Calculated properties

| Formula | Symmetry | Case | expt. | Method | Result |
|---|---|---|---|---|---|
| HfTiCN | P4/mmm | - | - | DFT (PBEsol) | entropy at 298.15 K 68.68 J/(mol K) |
| TaAs2 | C2/m | - | - | DFT (PBEsol) | lowest optical-branch frequency at the BZ center (negative for an imaginary mode) 123.9 cm⁻¹; mean linear thermal expansivity at 300 K 6.633 10⁻⁶/K; Grüneisen coefficient at a temperature of 300 K 1.324; constant-pressure heat capacity at 300 K 70.50 J/(mol K); entropy at 298.15 K 91.29 J/(mol K) |
| GaLiO₂ | I4̄2d | - | - | PBEsol, quasi-harmonic to first order, at constant pressure, with the electrons' part, if any | heat capacity at constant pressure at 300 K by PBEsol 74.4 J/(mol K) |
| sulvanite Cu3NbS4 | P-43m | - | - | PET-OMAD-S (machine-learned potential) | lowest optical-branch frequency at the BZ center (negative for an imaginary mode) 87.32 cm⁻¹; mean linear thermal expansivity at 300 K 11.73 10⁻⁶/K; Grüneisen coefficient at a temperature of 300 K 0.805; constant-pressure heat capacity at 300 K 181.60 J/(mol K); entropy at 298.15 K 241.60 J/(mol K) |
| HfSi₃₁ | I4̄3m | - | - | r2SCAN, harmonic, at constant volume | harmonic phonon specific heat C_ph at 298 K using the r2SCAN functional 640 J/(mol K) |
| PbF2 | Fm-3m | - | linear thermal expansion coefficient 29 10⁻⁶/K (β, 300 K), Grüneisen parameter 2.08 (fluorite, thermal expansion data), heat capacity 74.28 J/(mol K) (fluorite, 300 K), standard entropy 114.4 J/(mol K) (beta, 298.15 K) | DFT (PBEsol) | lowest optical-branch frequency at the BZ center (negative for an imaginary mode) 113.7 cm⁻¹; mean linear thermal expansivity at 300 K 25.80 10⁻⁶/K; Grüneisen coefficient at a temperature of 300 K 2.610; constant-pressure heat capacity at 300 K 75.12 J/(mol K); entropy at 298.15 K 110.64 J/(mol K) |
| Cd₄Se₃S | Cm | - | - | DFT (PBEsol) | mean linear thermal expansivity at 300 K 2.857 10⁻⁶/K; Grüneisen coefficient at a temperature of 300 K 0.321; constant-pressure heat capacity at 300 K 190.96 J/(mol K); entropy at 298.15 K 333.60 J/(mol K) |
| WMo7N12 | Cm | - | - | PBEsol, harmonic, at constant volume | harmonic lattice specific heat at 298 K computed with the PBEsol functional 324 J/(mol K) |
| Sn₄Ni₄TiZr₃ | P4̄3m | - | - | DFT (PBEsol) | mean linear thermal expansivity at 300 K 8.236 10⁻⁶/K; Grüneisen coefficient at a temperature of 300 K 1.568; constant-pressure heat capacity at 300 K 283.2 J/(mol K); entropy at 298.15 K 366.8 J/(mol K) |
| AlScN₂ | R3̄m | - | - | PET-OMAD-S (machine-learned potential) | entropy at 298.15 K 54.36 J/(mol K) |
| L12 Al₃Hf | - | - | - | r2SCAN, harmonic, at constant volume | harmonic phonon specific heat C_ph at 298 K using the r2SCAN functional 89.2 J/(mol K) |
| Be₃IrNiCo | Cmcm | element: Ni | - | a learned potential, harmonic, at constant volume, on a structure that the potential relaxed and DFT didn't | harmonic heat capacity at 298 K by a learned potential 118.2 J/(mol K) |
| Al₂PN | P4̄m2 | - | - | DFT (PBEsol) | lowest optical-branch frequency at the BZ center (negative for an imaginary mode) 209.7 cm⁻¹; mean linear thermal expansivity at 300 K 3.743 10⁻⁶/K; Grüneisen coefficient at a temperature of 300 K 0.655; constant-pressure heat capacity at 300 K 76.04 J/(mol K); entropy at 298.15 K 67.60 J/(mol K) |
| Rh₃Pd | Pm3̄m | - | - | PET-OMAD-S (machine-learned potential) | mean linear thermal expansivity at 300 K 8.512 10⁻⁶/K; Grüneisen coefficient at a temperature of 300 K 2.396; constant-pressure heat capacity at 300 K 96.04 J/(mol K); entropy at 298.15 K 126.84 J/(mol K) |
| SnSiO₄ | I4₁/amd | - | - | PET-OMAD-S (machine-learned potential) | lowest optical-branch frequency at the BZ center (negative for an imaginary mode) 130.3 cm⁻¹; mean linear thermal expansivity at 300 K 4.333 10⁻⁶/K; Grüneisen coefficient at a temperature of 300 K 0.971; constant-pressure heat capacity at 300 K 103.14 J/(mol K); entropy at 298.15 K 93.78 J/(mol K) |
| Mo2NH | R-3m | temperature: 300 | - | PET-OMAD, anharmonic (SCPH), at 300 K, on a structure that the potential relaxed and DFT didn't | mean atomic volume at 300 K by SCPH with a machine-learned force field (MLFF) 9.19 Å3/atom; SCPH vibrational entropy S_vib at 300 K (MLIP) 60.0 J/(mol K) |
| M-TaYO₄ | - | - | TaYO4 (I41/a): melting point 2363 K (DTA in sealed W crucibles) | PET-MAD corrected by r2SCAN, by thermodynamic integration | melting point 2123 K; enthalpy of fusion from a DFT-corrected potential 120.0 kJ/mol; relative volume change upon melting from a DFT-corrected interatomic potential 11.1 % |
| TbScW2C3 | Cm | - | - | PBEsol, quasi-harmonic to first order, at constant pressure, with the electrons' part, if any | heat capacity at constant pressure at 300 K by PBEsol 136.5 J/(mol K) |
| La5Sb3As | P63/mcm | - | - | PET-OMat, quasi-harmonic to first order, at constant pressure (on a structure that the potential relaxed and DFT didn't) | constant-pressure heat capacity at 300 K from a machine-learning potential 222.3 J/(mol K) |
| Os₂TbSiC | Cmcm | - | - | PET-OMat, quasi-harmonic to first order, at constant pressure, on a structure that the potential relaxed and DFT didn't | constant-pressure heat capacity at 300 K from a machine-learning potential 107.5 J/(mol K) |
| Zr3Ru3As2P | P-62m | - | - | a learned potential, harmonic, at constant volume, on a structure that the potential relaxed and DFT didn't | harmonic heat capacity at 298 K by a learned potential 207.0 J/(mol K) |
| Al₃Be₄B₄ | I4/mmm | - | - | PBEsol, harmonic | ω_upper/ω_lower for the first phonon band gap (PBEsol, 1 if none) 1.23; zero-point vibrational energy calculated with PBEsol 86.1 meV/atom; phonon entropy at 298 K calculated with the PBEsol functional 129 J/(mol K) |
| zinc-blende MgS | - | - | MgS (Fm-3m): heat capacity 45.6 J/(mol K) (298 K) | PBEsol, quasi-harmonic to first order, at constant pressure, with the electrons' part, if any | heat capacity at constant pressure at 300 K by PBEsol 44.0 J/(mol K) |
| BeSrRbF₅ | P3m1 | - | - | a learned potential, harmonic, at constant volume, on a structure that the potential relaxed and DFT didn't | harmonic heat capacity at 298 K by a learned potential 163.2 J/(mol K) |